DFT results

| Compound | Space group | System | Functional | Remark | Result | measured |
|---|---|---|---|---|---|---|
| intermetallic Pd3Zn7 | C2/m, #12 | - | r2SCAN | - | interband imaginary permittivity ε″ at 0.5 eV 70; interband imaginary permittivity ε″ at 0.75 eV 27; interband imaginary permittivity ε″ at 1 eV 16; interband imaginary permittivity ε″ at 1.25 eV 13; interband imaginary permittivity ε″ at 1.5 eV 8.9; interband imaginary permittivity ε″ at 2 eV 5.6 | - |
| PbNbF7 (lead niobium fluoride) | P21/m, #11 | - | r²SCAN with spin–orbit coupling | - | band gap Eg including spin-orbit coupling (r2SCAN) 4.66 eV | - |
| Y2AuTe | Cmcm | - | r²SCAN+rVV10 | - | volume-normalized absorption cross section of a small nanosphere in water (400–700 nm) 23 μm²/μm³; volume-normalized absorption cross section of a small nanosphere in water (700–1350 nm) 9.6 μm²/μm³ | - |
| FeCoB (iron cobalt boride) | Ima2, #46 | - | PBEsol | - | formation enthalpy -0.4 eV atom⁻¹ | - |
| intermetallic Ba6PdAg5 | Cmmm, #65 | - | r2SCAN | - | volume 33 A^3/atom | - |
| CsMnTc2O8 | C2/m | - | r2SCAN | - | magnetic moment per atom 0.3 μB per atom | - |
| CaSnO3 | Pnma | electrons | r²SCAN with spin–orbit coupling | - | thermoelectric power at 900 K and a carrier density of 1e+18 cm⁻³ -524 μV K⁻¹; thermoelectric power at 900 K and a carrier density of 1e+19 cm⁻³ -328 μV K⁻¹; thermoelectric power at 900 K and a carrier density of 1e+20 cm⁻³ -148 μV K⁻¹ | - |
| intermetallic La4Zn3Ga (11-20) surface | R-3m, #166 | 7.8 Å film | HSE06 | - | DOS near EF (about ±0.2 eV) 0.596 states/eV per atom | - |
| B2 Cd1 F1 K1 O6 Zn2 (0001) surface | P-31c, #163 | outermost layer half a layer of KF, subsurface Zn | r2SCAN | - | Δz of surface F (positive away from the slab center) 0.06 angstrom; Δz of surface K (positive away from the slab center) -0.14 angstrom | - |
| Ba2 C1 Ge2 Ru2 | C2/m, #12 | - | r2SCAN | - | Ge 4p orbital occupancy per atom 3.2; occupied Ge 4p band center relative to the Fermi level -2.45 eV; C 2p orbital occupancy per atom 3.1; occupied C 2p band center relative to the Fermi level -3.81 eV | - |
| hexagonal Pd2Ge(10-11)/orthorhombic platinum digermanide (010) | - | - | r²SCAN+rVV10 | - | work of interfacial separation 2.30 J/m²; minimum interfacial distance 2.49 angstrom; ΔΦ (Pd2Ge relative to PtGe2) -0.102 eV | - |
| Fe2 Ni1 O6 Si1 | P2/c, #13 | - | r²SCAN+U | - | formation enthalpy -2.0 eV atom⁻¹ | - |
| MgGaAs | C2 | - | r2SCAN | - | incompressibility 54 GPa | - |
| CsGaSe3 (cesium gallium selenide) | P21/c, #14 | - | r²SCAN+rVV10 | - | Se 4p-band center vs. VBM (occupied states) -2.25 eV | - |
| LaNbRh2Sb2 (lanthanum niobium rhodium antimonide) | Pmn21, #31 | - | r2SCAN | - | conduction-band effective mass 0.70 mₑ | - |
| intermetallic Co2NiIrAl4 | R-3m, #166 | 193Ir Mössbauer spectroscopy | r2SCAN | - | Ir isomer shift δ (vs. Ir metal) 0.46 mm/s | - |
| Hf1 Pt2 S2 Se4 | Cm, #8 | - | optB88-vdW | - | conduction-band effective mass 0.39 mₑ | - |
| C15 NdMg2(100)/tetragonal iron trigallide (001) | - | - | r²SCAN+rVV10 | - | minimum interfacial distance 2.66 angstrom; interface dipole Δ -1.11 eV | - |
| YGa2BO6 | C2/c | - | r2SCAN | - | Y 4d orbital occupancy per atom 1.1; Y 4d-band center vs. VBM (occupied states) -2.44 eV; Ga 4s orbital occupancy per atom 0.5; Ga 4s-band center vs. VBM (occupied states) -5.63 eV; Ga 4p orbital occupancy per atom 0.8; Ga 4p-band center vs. VBM (occupied states) -3.36 eV | - |
| Ge1 N6 Sr7 | Pbcn, #60 | point defect Vac_Ge | HSE06 | - | charge-state transition level (+4/+3) referenced to the VBM 0.45 eV; charge-state transition level (+4/+3) under the CBM 1.70 eV; charge-state transition level (+3/+1) referenced to the VBM 1.25 eV; charge-state transition level (+3/+1) under the CBM 0.90 eV; charge-state transition level (-1/-4) referenced to the VBM 1.82 eV; charge-state transition level (-1/-4) under the CBM 0.33 eV | - |
| ordered Mg0.75Zn0.25Se | P-43m, #215 | point defect Fe_Mg | HSE06 | - | charge-state transition level (+1/0) referenced to the VBM 0.77 eV; charge-state transition level (+1/0) under the CBM 2.48 eV | - |
| Ba1 Ni1 O8 S2 | C2/m, #12 | at 300 K | r²SCAN+U | - | constant-volume heat capacity 2.01 MJ/(m³ K) | - |
| SmNaO2 | R-3m | on the lattice of SmCuO2 | r2SCAN | - | DOS near EF (about ±0.2 eV) 1.237 states/eV per atom; Fermi velocity averaged over the Fermi surface 0.472 10⁵ m/s; DOS spin polarization near EF 98.68 %; maximum local spin moment 4.850 μ_B | - |
| intermetallic LaPd2Au3 | Imm2, #44 | - | r2SCAN | - | average Bader charge of La 1.71 e; average Bader charge of Pd -0.26 e; average Bader charge of Au -0.40 e | - |
| Bi2 O1 S2 | P4/nmm, #129 | - | r²SCAN+rVV10 | - | theoretical Eg 1.1 eV | band gap 0.99 eV (tetragonal layered, CeOBiS2 type, powder, diffuse reflectance) |
| Cs2LiCu3F12 (cesium lithium copper fluoride) | R-3m, #166 | - | HSE06 | - | theoretical Eg 3.0 eV | - |
| Co2 O8 P2 Ra1 | R-3, #148 | - | HSE06 | - | theoretical Eg 4.0 eV | - |
| K2Li2SnTe4 | C222 | - | HLE17 | - | theoretical smallest direct gap 1.330 eV | - |
| La2W2O9 (lanthanum tungsten oxide) | P-1, #2 | point defect Mg_La, site 2i at 0.34 0.85 0.74 | r²SCAN with HSE06 band edges | further charges may be stable | emission bandwidth at 300 K for electron capture by a center of charge 0 0.70 eV | - |
| crystalline Ti3Ir/amorphous zirconia stack, interfacial oxygen 2 nm⁻² | - | - | r2SCAN | a learned potential made the glass; this method failed its lab check | gate electrode EWF 3.603 eV | - |
| PbFCl-type barium hydride chloride (001)/PbFCl-type barium hydride bromide (001), fit 2 | - | - | r²SCAN+rVV10 | - | work of interfacial separation 0.197 J/m²; minimum interfacial distance 3.42 angstrom; interface dipole Δ 0.200 eV | - |
| intermetallic La2Ni4IrSn3 | P-4m2, #115 | - | r2SCAN | - | Vzz(La) -0.91 ×10²¹ V/m²; magnitude of the La quadrupole coupling constant 4.51 MHz; highest pure quadrupole resonance frequency of lanthanum 0.965 MHz | - |